DFT results

When YNi₂Si in Pnma is calculated with DFT (r2SCAN), the density is 6.47 g/cc, the formation energy ΔE_cp relative to the most competing phases is 1 meV atom⁻¹, the cohesive energy E_c is 5.24 eV/atom and the density of states at the Fermi level is 0.46 per eV per atom.
We ran DFT (r2SCAN) on TiAu₂ in Immm and found that its largest atom-resolved magnetic moment is 0.65 Bohr magnetons, its volume magnetization μ_0M is 0.00 T, its abs((N_↑ − N_↓)/(N_↑ + N_↓)) at E_F is 0.0 % and its energetic preference for ferromagnetism over the lowest-lying alternative ordering is -18 meV per magnetic atom.
We ran DFT (r2SCAN) on monoclinic Rb₂KYF₆ and found that its density is 3.47 g/cc, its formation energy ΔE_cp relative to the most competing phases is 5 meV atom⁻¹ and its cohesive energy E_c is 4.75 eV/atom.
When L21 GdPd₂In is calculated with DFT-PBE, the bulk modulus B_0 is 98 GPa.
As measured, LiCl (Fm-3m) has a shear modulus of 20.04 GPa (rock salt, 300 K, Hill average of single-crystal constants, ultrasonic pulse), a Young's modulus of 47.97 GPa (NaCl structure, polycrystal, 298 K, Voigt-Reuss-Hill average of single-crystal constants, from single-crystal elastic constants), a C11 of 49.4 GPa (single crystal, 300 K), a C12 of 22.6 GPa (rock salt, single crystal) and a C44 of 24.9 GPa (300 K). When B1 LiCl is calculated with DFT-PBE, the polycrystalline shear modulus in the Voigt-Reuss-Hill approximation is 22.59 GPa, the Hill-averaged Young's modulus is 54.84 GPa, the elastic constant C11 is 56.78 GPa, the elastic constant C12 is 19.52 GPa and the elastic constant C44 is 25.69 GPa.
When NaCuNiF₆ in P3̄1c is calculated with r2SCAN+U, the E_f is -2.19 eV/atom.
We ran DFT-PBEsol on InGaBAs3 in Imm2 and found that its Debye characteristic temperature from elastic data is 323.4 K.
When the (010) surface of YSc2InAlN5 in Imm2 (6.9 Å film) is calculated with DFT-PBEsol, the valence band maximum below the vacuum level is 3.88 eV.
When V3N in P6322 is calculated with DFT-PBEsol, the E_f is -0.79 eV/atom.
When a neutral Al vacancy (site 1 of 5) in GaAl5N6 in P3m1 (48-atom cell) is calculated with DFT-PBEsol, the average outward breathing displacement of the defect's nearest neighbours is 0.209 Å and the largest atomic shift in the host crystal is 0.209 Å.
When B3 AlAs (+1.5% equibiaxial strain in (110)) is calculated with r2SCAN+D3(BJ), the lowest zone-centre optic mode frequency (negative when imaginary) is 351.9 cm-1.
We ran DFT (LDA) on BaGe in Cmcm (on the lattice of BaSi) and found that its DOS near E_F (about ±0.2 eV) is 0.367 states/eV per atom and its mean carrier speed at the Fermi energy is 3.783 10⁵ m/s.